| composition | cell volume, measured |
|---|---|
| RbSn2Br5 (tetragonal, (NH4)Pb2Br5 type, I4/mcm, 32 atoms per cell, 295 K, neutron powder diffraction) | 1048 Å³, or 32.74 Å³ per atom |
| Pr3InN (cubic, Pm-3m, 5 atoms per cell) | 125.7 Å³, or 25.14 Å³ per atom |